DFT results

Ba4SrSn3O12 (Im-3m); DFT (r2SCAN); interband ε2 (0.5 eV): 7.2; interband ε2 (0.75 eV): 3.1; interband ε2 (1 eV): 1.3; interband ε2 (1.25 eV): 0.82; interband ε2 (1.5 eV): 0.86; interband ε2 (2 eV): 0.44
Ca4P2Se (R-3m); DFT (r2SCAN); formation energy: -1.46 eV/atom
AlO(OH) (Pmn21); DFT (r2SCAN); shear modulus: 150 GPa; Young's modulus: 350 GPa; vs expt.: shear modulus 145.2 GPa (single crystal, Brillouin scattering)
MnGa4 (Im-3m), (110)-oriented surface; DFT (r2SCAN); surface energy: 1.31 J/m2
RbC2N7O6 (P-1); DFT (r2SCAN); mean electron effective mass: 17.00 m_e
GeSb4S7 (P21/m); r²SCAN+rVV10; bulk modulus: 28 GPa
ZnGaAsTe (Pmn21); r²SCAN+rVV10; volume: 25.1 Å³/atom
SmNiB4 (Pbam); DFT (r2SCAN); bulk modulus: 197 GPa
PdZn5 (Amm2), (110)-oriented surface, 3.5 Å thick; rev-vdW-DF2 (remark: doubtful); density of states within about 0.2 eV of the Fermi level: 0.370 states/eV per atom
Bi2Pt2O7 (Fd-3m); DFT (r2SCAN); distance to the next valence band: 0.00 eV
beta-Li5AlO4; DFT (r2SCAN); bulk over shear modulus: 1.56; longitudinal sound speed: 8.46 km/s; transverse sound speed: 4.98 km/s; mean sound speed: 5.52 km/s; Debye temperature: 784 K; minimum lattice thermal conductivity: 2.3 W/(m K)
Sr5Mn5O13 (P4/m); hybrid DFT (HSE06); calculated band gap: 2.02 eV
SbP5 (Cm); DFT (r2SCAN) (remark: signs depend on the cell's orientation); second-harmonic coefficient (d33): -559 pm/V; second-harmonic coefficient (d11): 142 pm/V; second-harmonic coefficient (d13): 140 pm/V; second-harmonic coefficient (d31): -72.6 pm/V; second-harmonic coefficient (d12): -27.5 pm/V; second-harmonic coefficient (d32): -25.8 pm/V
LiAu3 (Pm-3m); DFT (r2SCAN); volume: 16.3 Å³/atom; vs expt.: volume 15.68 Å³/atom (diffraction)
HgAl2Te3S (P1); hybrid DFT (HSE06); calculated band gap: 2.02 eV
Ba4Sn3MoO12 (I4/mmm); hybrid DFT (HSE06); sizes of the largest moments within atomic spheres (Mo): 1.10 μB
Cs2SeI6 (Fm-3m); r²SCAN+rVV10; mean electron effective mass: 0.25 m_e
ZrSi2 (Cmcm); mBEEF; calculated band gap: 0.00 eV; vs expt.: band gap 0 eV (metallic, no gap)
Nb2SeSBr2 (Imm2); DFT (r2SCAN); electron density of states mass: 2.1 m_e; effective density of conduction states at 300 K: 7.8e+19 per cm³; distance to the next conduction band: 0.34 eV; hole mass: 5.5 m_e; hole density of states mass: 4.1 m_e; effective density of valence states at 300 K: 2.1e+20 per cm³
Nb6VGa (Pm-3); DFT (r2SCAN); colour CIELAB (L*): 84; colour CIELAB (a*): -2; colour CIELAB (b*): 3; colour CIELAB (C*): 4
cubic PbS (110) on a cubic BeSe (110) substrate; r²SCAN+rVV10; work of separation: 0.36 J/m²; shortest distance across: 2.10 Å; interface dipole: -1.23 eV
tetragonal CuBSe2 (103) deposited on tetragonal CuAlS2 (103); hybrid DFT (HSE06) (remark: not checked against measurements); valence offset (film less substrate): 0.86 eV; conduction offset (film less substrate): 0.07 eV
CuMg2AlSe4 (I-42m), vanadium incorporated on the magnesium sublattice; DD-RSH-CAM; transition level above valence band (+3/+1): 0.98 eV; transition level below conduction band (+3/+1): 2.71 eV; transition level above valence band (+1/0): 1.08 eV; transition level below conduction band (+1/0): 2.61 eV
Fe(110) on TaN(001) (rock salt structure); r²SCAN+rVV10; spacing: 2.11 Å
UPtGe (Pnma); DFT (r2SCAN); net magnetic moment: 0.00 μB/atom
PaMnSi2 (Pnma); DFT (r2SCAN); net magnetic moment: 0.00 μB/atom
Ti2AgGa3 (Imm2); DFT (r2SCAN); mean interband ε2 from 800 to 2500 nm: 36
Cu2InAlS4 (I-42m); DFT (r2SCAN); lowest optical phonon at the zone centre (negative if imaginary): 73.70 cm⁻¹
CuV2Te4 (Pm); DFT (r2SCAN); shear modulus: 23 GPa; Young's modulus: 61 GPa
C10H12CdO8 (C2/c); r²SCAN+rVV10; nearest neighbours (H–O): 0.98 Å; nearest neighbours (H–C): 1.08 Å; nearest neighbours (C–O): 1.26 Å; nearest neighbours (Cd–O): 2.20 Å
SrCa3Pt2 (Pmc21); DFT (r2SCAN); mean Bader basin volume (Sr): 21.7 Å³; mean Bader basin volume (Ca): 15.9 Å³; mean Bader basin volume (Pt): 46.7 Å³
BiCuSnS4 (Imma); DFT (r2SCAN); field gradient Vzz (Bi): -6.97 ×10²¹ V/m²; field gradient's asymmetry (Bi): 0.57; quadrupole coupling size (Bi): 71.2 MHz; highest NQR line (Bi): 11.5 MHz; field gradient Vzz (Cu): 1.88 ×10²¹ V/m²; field gradient's asymmetry (Cu): 0.44